Simulation summary

h-lithium manganese borate (LiMnBO3) by r2SCAN+U → vibrational entropy (50 K) 4.8 J/(mol K), vibrational entropy (100 K) 19.8 J/(mol K), vibrational entropy (200 K) 58.2 J/(mol K), vibrational entropy (298 K) 92.4 J/(mol K), vibrational entropy (600 K) 173.4 J/(mol K), vibrational entropy (1000 K) 242.4 J/(mol K)
beta-boron suboxide (B6O) by r2SCAN → vibrational entropy (50 K) 0.0 J/(mol K), vibrational entropy (100 K) 2.1 J/(mol K), vibrational entropy (200 K) 14.0 J/(mol K), vibrational entropy (298 K) 35.0 J/(mol K), vibrational entropy (600 K) 107.8 J/(mol K), vibrational entropy (1000 K) 182.0 J/(mol K) [experiment: B0.857143O0.142857 (alloy, R-3m): standard entropy = 5.621 J/(mol K) (298.15 K)]
Cr2MnSe6 (#12) by r2SCAN+rVV10 → vibrational entropy (50 K) 32.4 J/(mol K), vibrational entropy (100 K) 105.3 J/(mol K), vibrational entropy (200 K) 226.8 J/(mol K), vibrational entropy (298 K) 308.7 J/(mol K), vibrational entropy (600 K) 460.8 J/(mol K), vibrational entropy (1000 K) 574.2 J/(mol K)
AlGeP (#156) by r2SCAN → vibrational entropy (50 K) 5.1 J/(mol K), vibrational entropy (100 K) 18.6 J/(mol K), vibrational entropy (200 K) 48.3 J/(mol K), vibrational entropy (298 K) 72.0 J/(mol K), vibrational entropy (600 K) 120.0 J/(mol K), vibrational entropy (1000 K) 157.5 J/(mol K)
Sc5SeS4 (#166) by r2SCAN → vibrational entropy (50 K) 18 J/(mol K), vibrational entropy (100 K) 77 J/(mol K), vibrational entropy (200 K) 195 J/(mol K), vibrational entropy (298 K) 281 J/(mol K), vibrational entropy (600 K) 446 J/(mol K), vibrational entropy (1000 K) 572 J/(mol K)
Cd3SeS2 (#43) by r2SCAN+rVV10 → vibrational entropy (50 K) 43.8 J/(mol K), vibrational entropy (100 K) 97.2 J/(mol K), vibrational entropy (200 K) 177.6 J/(mol K), vibrational entropy (298 K) 231.6 J/(mol K), vibrational entropy (600 K) 333.0 J/(mol K), vibrational entropy (1000 K) 408.6 J/(mol K)
KMoSbO5 (P21/c) by r2SCAN → vibrational entropy (50 K) 26.4 J/(mol K), vibrational entropy (100 K) 72.8 J/(mol K), vibrational entropy (200 K) 150.4 J/(mol K), vibrational entropy (298 K) 208.8 J/(mol K), vibrational entropy (600 K) 328.8 J/(mol K), vibrational entropy (1000 K) 425.6 J/(mol K)
BaMg4Mn6O15 (Im-3m) by r2SCAN+U → vibrational entropy (50 K) 34 J/(mol K), vibrational entropy (100 K) 99 J/(mol K), vibrational entropy (200 K) 278 J/(mol K), vibrational entropy (298 K) 452 J/(mol K), vibrational entropy (600 K) 842 J/(mol K), vibrational entropy (1000 K) 1157 J/(mol K)
CuPt-ordered AlGaAs2 (#160) by r2SCAN → vibrational entropy (50 K) 11.2 J/(mol K), vibrational entropy (100 K) 36.8 J/(mol K), vibrational entropy (200 K) 83.2 J/(mol K), vibrational entropy (298 K) 117.6 J/(mol K), vibrational entropy (600 K) 183.6 J/(mol K), vibrational entropy (1000 K) 233.6 J/(mol K)
CdCu2GeSe2S2 (#5) by r2SCAN → vibrational entropy (50 K) 40.8 J/(mol K), vibrational entropy (100 K) 107.2 J/(mol K), vibrational entropy (200 K) 211.2 J/(mol K), vibrational entropy (298 K) 283.2 J/(mol K), vibrational entropy (600 K) 417.6 J/(mol K), vibrational entropy (1000 K) 518.4 J/(mol K)
Ba2Te3 (#2) by r2SCAN+rVV10 → vibrational entropy (50 K) 59.5 J/(mol K), vibrational entropy (100 K) 127.5 J/(mol K), vibrational entropy (200 K) 208.0 J/(mol K), vibrational entropy (298 K) 257.0 J/(mol K), vibrational entropy (600 K) 343.5 J/(mol K), vibrational entropy (1000 K) 407.0 J/(mol K)
Nb3O7F (Cm) by r2SCAN → vibrational entropy (50 K) 9 J/(mol K), vibrational entropy (100 K) 43 J/(mol K), vibrational entropy (200 K) 128 J/(mol K), vibrational entropy (298 K) 201 J/(mol K), vibrational entropy (600 K) 363 J/(mol K), vibrational entropy (1000 K) 496 J/(mol K)
Zn2Ge2AsP3 (#5) by r2SCAN → vibrational entropy (50 K) 20.0 J/(mol K), vibrational entropy (100 K) 67.2 J/(mol K), vibrational entropy (200 K) 156.0 J/(mol K), vibrational entropy (298 K) 222.4 J/(mol K), vibrational entropy (600 K) 353.6 J/(mol K), vibrational entropy (1000 K) 453.6 J/(mol K)
K2TcI6 (potassium hexaiodotechnetate(IV)) (#14) by r2SCAN+rVV10 → vibrational entropy (50 K) 110.7 J/(mol K), vibrational entropy (100 K) 227.7 J/(mol K), vibrational entropy (200 K) 369.9 J/(mol K), vibrational entropy (298 K) 457.2 J/(mol K), vibrational entropy (600 K) 612.9 J/(mol K), vibrational entropy (1000 K) 727.2 J/(mol K)
AlBaGe (#187) by r2SCAN → vibrational entropy (50 K) 20.7 J/(mol K), vibrational entropy (100 K) 50.7 J/(mol K), vibrational entropy (200 K) 92.4 J/(mol K), vibrational entropy (298 K) 120.0 J/(mol K), vibrational entropy (600 K) 170.7 J/(mol K), vibrational entropy (1000 K) 208.5 J/(mol K)
Ru2CuSr6O12 (#12) by r2SCAN → vibrational entropy (50 K) 38 J/(mol K), vibrational entropy (100 K) 145 J/(mol K), vibrational entropy (200 K) 351 J/(mol K), vibrational entropy (298 K) 512 J/(mol K), vibrational entropy (600 K) 842 J/(mol K), vibrational entropy (1000 K) 1100 J/(mol K)
Cu2InAlS4 (I-4) by r2SCAN → vibrational entropy (50 K) 28.8 J/(mol K), vibrational entropy (100 K) 80.8 J/(mol K), vibrational entropy (200 K) 172.0 J/(mol K), vibrational entropy (298 K) 239.2 J/(mol K), vibrational entropy (600 K) 370.4 J/(mol K), vibrational entropy (1000 K) 470.4 J/(mol K)
Cu4TiS4 (I-42m) by r2SCAN → vibrational entropy (50 K) 27.9 J/(mol K), vibrational entropy (100 K) 89.1 J/(mol K), vibrational entropy (200 K) 195.3 J/(mol K), vibrational entropy (298 K) 272.7 J/(mol K), vibrational entropy (600 K) 421.2 J/(mol K), vibrational entropy (1000 K) 533.7 J/(mol K)
CaBr2·6H2O (#150) by r2SCAN+rVV10 → vibrational entropy (50 K) 36 J/(mol K), vibrational entropy (100 K) 107 J/(mol K), vibrational entropy (200 K) 244 J/(mol K), vibrational entropy (298 K) 351 J/(mol K), vibrational entropy (600 K) 586 J/(mol K), vibrational entropy (1000 K) 783 J/(mol K) [experiment: standard entropy = 98 cal/(mol K) for CaBr2(H2O)6 (298 K)]
RhPSe (P213) by r2SCAN → vibrational entropy (50 K) 2.7 J/(mol K), vibrational entropy (100 K) 15.6 J/(mol K), vibrational entropy (200 K) 46.2 J/(mol K), vibrational entropy (298 K) 70.8 J/(mol K), vibrational entropy (600 K) 119.4 J/(mol K), vibrational entropy (1000 K) 156.9 J/(mol K)
Fe2Nd2O3Se2 (#139) by r2SCAN → vibrational entropy (50 K) 27.9 J/(mol K), vibrational entropy (100 K) 90.0 J/(mol K), vibrational entropy (200 K) 193.5 J/(mol K), vibrational entropy (298 K) 269.1 J/(mol K), vibrational entropy (600 K) 415.8 J/(mol K), vibrational entropy (1000 K) 527.4 J/(mol K)
CaSr2P2 (#36) by r2SCAN+rVV10 → vibrational entropy (50 K) 20.5 J/(mol K), vibrational entropy (100 K) 61.5 J/(mol K), vibrational entropy (200 K) 128.5 J/(mol K), vibrational entropy (298 K) 174.0 J/(mol K), vibrational entropy (600 K) 258.5 J/(mol K), vibrational entropy (1000 K) 321.5 J/(mol K)
VBiSrO5 (#2) by r2SCAN → vibrational entropy (50 K) 20.8 J/(mol K), vibrational entropy (100 K) 61.6 J/(mol K), vibrational entropy (200 K) 135.2 J/(mol K), vibrational entropy (298 K) 192.8 J/(mol K), vibrational entropy (600 K) 312.8 J/(mol K), vibrational entropy (1000 K) 409.6 J/(mol K)
Cu2V2O7 (copper pyrovanadate) (#2) by r2SCAN → vibrational entropy (50 K) 16 J/(mol K), vibrational entropy (100 K) 58 J/(mol K), vibrational entropy (200 K) 146 J/(mol K), vibrational entropy (298 K) 220 J/(mol K), vibrational entropy (600 K) 380 J/(mol K), vibrational entropy (1000 K) 512 J/(mol K)
KHCO3 (potassium bicarbonate) (#14) by r2SCAN+rVV10 → vibrational entropy (50 K) 11.4 J/(mol K), vibrational entropy (100 K) 37.2 J/(mol K), vibrational entropy (200 K) 79.8 J/(mol K), vibrational entropy (298 K) 111.0 J/(mol K), vibrational entropy (600 K) 180.6 J/(mol K), vibrational entropy (1000 K) 243.0 J/(mol K) [experiment: standard entropy = 115.5 J/(mol K) (298 K)]
CoLiK2H6 (#164) by r2SCAN → vibrational entropy (50 K) 17 J/(mol K), vibrational entropy (100 K) 50 J/(mol K), vibrational entropy (200 K) 105 J/(mol K), vibrational entropy (298 K) 149 J/(mol K), vibrational entropy (600 K) 257 J/(mol K), vibrational entropy (1000 K) 361 J/(mol K)
FeCo2F6 (#136) by r2SCAN+U → vibrational entropy (50 K) 12.6 J/(mol K), vibrational entropy (100 K) 54.0 J/(mol K), vibrational entropy (200 K) 144.0 J/(mol K), vibrational entropy (298 K) 215.1 J/(mol K), vibrational entropy (600 K) 359.1 J/(mol K), vibrational entropy (1000 K) 470.7 J/(mol K)
GaInCu2S4 (#82) by r2SCAN → vibrational entropy (50 K) 30.4 J/(mol K), vibrational entropy (100 K) 86.4 J/(mol K), vibrational entropy (200 K) 181.6 J/(mol K), vibrational entropy (298 K) 250.4 J/(mol K), vibrational entropy (600 K) 382.4 J/(mol K), vibrational entropy (1000 K) 483.2 J/(mol K)
B2 GaIr by r2SCAN → vibrational entropy (50 K) 7.2 J/(mol K), vibrational entropy (100 K) 24.8 J/(mol K), vibrational entropy (200 K) 52.6 J/(mol K), vibrational entropy (298 K) 71.2 J/(mol K), vibrational entropy (600 K) 105.2 J/(mol K), vibrational entropy (1000 K) 130.4 J/(mol K)
Y3LaO6 (#5) by r2SCAN → vibrational entropy (50 K) 11 J/(mol K), vibrational entropy (100 K) 49 J/(mol K), vibrational entropy (200 K) 137 J/(mol K), vibrational entropy (298 K) 213 J/(mol K), vibrational entropy (600 K) 369 J/(mol K), vibrational entropy (1000 K) 493 J/(mol K)
Mg2AlO5B (#55) by r2SCAN → vibrational entropy (50 K) 0.9 J/(mol K), vibrational entropy (100 K) 11.7 J/(mol K), vibrational entropy (200 K) 54.9 J/(mol K), vibrational entropy (298 K) 102.6 J/(mol K), vibrational entropy (600 K) 222.3 J/(mol K), vibrational entropy (1000 K) 326.7 J/(mol K)
AlSiS3 (#162) by r2SCAN+rVV10 → vibrational entropy (50 K) 5.5 J/(mol K), vibrational entropy (100 K) 24.5 J/(mol K), vibrational entropy (200 K) 71.0 J/(mol K), vibrational entropy (298 K) 109.0 J/(mol K), vibrational entropy (600 K) 188.0 J/(mol K), vibrational entropy (1000 K) 249.5 J/(mol K)